| compound | volume of the conventional unit cell [Å³], experimental |
|---|---|
| Li3TaO4 (C2/c, 64 atoms per cell, 293 K, diffraction) | 603.5 |